* Li3Lu2Te4 (space group R-3m): DFT-r2SCAN energy of formation -1.3 eV/atom
* BiSeTeTl (space group C2/m): DFT-PBEsol energy of formation -0.3 eV/atom
* TlNiO3 (space group R3): r²SCAN+U+rVV10 energy of formation -0.9 eV/atom
* CTaTi (space group P3m1): PET-OMat-S (machine-learned potential) energy of formation -0.6 eV/atom
* Al3Pt2 (space group P63/mmc): DFT-r2SCAN energy of formation -0.9 eV/atom; vs experiment: Al3Pt2 (P-3m1): formation enthalpy -475 kJ/mol (quoted from the de Boer and Pretorius compilations)
* O7PVZr (space group P21/c): DFT-r2SCAN energy of formation -2.9 eV/atom
* Ge3Si (space group P-4m2): SevenNet-l3i5 (machine-learned potential) energy of formation 0.0 eV/atom
* Cl6Cu4SV (space group F-43m): r²SCAN+U energy of formation -0.8 eV/atom
* GeSi2Sn (space group Fmm2): PET-OMat-S (machine-learned potential) energy of formation 0.2 eV/atom
* tin(IV) oxide (space group P6222): DFT-PBE energy of formation -1.2 eV/atom; vs experiment: SnO2 (tetragonal, P42/mnm): formation enthalpy -580.7 kJ/mol (298 K)
* tetragonal tungsten silicide (space group I4/mmm): r²SCAN+rVV10 energy of formation -0.3 eV/atom; vs experiment: formation enthalpy -91.8 kJ/mol
* F8ReW (space group P4/mmm): DFT-HSE06 energy of formation -2.2 eV/atom
* Au5Cd (space group F-43m): DFT-r2SCAN energy of formation 0.0 eV/atom
* yttrium(III) fluoride (space group P63/mmc): DFT-r2SCAN energy of formation -4.4 eV/atom; vs experiment: YF3 (Pnma): formation enthalpy -1718 kJ/mol (at 298 K)
* MgBi (space group P-3m1): DFT-r2SCAN energy of formation -0.2 eV/atom
* bismuth oxytelluride (space group I4/mmm): MACE-MPA-0 (machine-learned potential) energy of formation -1.0 eV/atom